Computed values

## monoclinic ordered Rb0.5K0.5NO3 [C2/c, no. 15]
r2SCAN meta-GGA results
volume per atom: 17.1 Å^3/atom

## tetragonal CuInGa intermetallic [P42/mmc, no. 131]
r2SCAN meta-GGA results
volume per atom: 18.4 Å^3/atom

## orthorhombic tridymite (SiO2) [C2221, no. 20], biaxially strained by +2% in the (100) plane
HSE06 hybrid DFT results
volume per atom: 16.3 Å^3/atom
experimental value: unstrained SiO2 (C2221): volume 15.08 Å³/atom (diffraction)

## In2Ga2PAs3 [R3m], at 4 GPa
PET-OMAD-S (machine-learned potential) results
volume per atom: 23.4 Å^3/atom

## monoclinic Cu5Au intermetallic [P2/m, no. 10]
DFT (PBEsol) results
volume per atom: 12.3 Å^3/atom

## orthorhombic Y3Au4Ga4 intermetallic [Immm, no. 71]
r2SCAN meta-GGA results
volume per atom: 20.3 Å^3/atom

## monoclinic tantalum fluoride (TaF3) [C2/m, no. 12]
r2SCAN+rVV10 results
volume per atom: 13.0 Å^3/atom

## GeSiS4 [I-4]
PET-MAD-S 1.6 (machine-learned potential) results
volume per atom: 23.3 Å^3/atom

## orthorhombic GeS [Cmc21, no. 36]
r2SCAN+D4 results
volume per atom: 21.6 Å^3/atom
experimental value: GeS (Pnma): volume 20.54 Å³/atom (diffraction)

## Mo0.233Mn0.767B [Cmcm, no. 63], disordered solid solution
r2SCAN meta-GGA results
volume per atom: 9.0 Å^3/atom

## orthorhombic NaSmCoTaO6 [Pmn21, no. 31]
r2SCAN meta-GGA results
volume per atom: 11.1 Å^3/atom

## half-Heusler TiIrAs, biaxially strained by +1% in the (001) plane
vdW-DF-C09 results
volume per atom: 17.3 Å^3/atom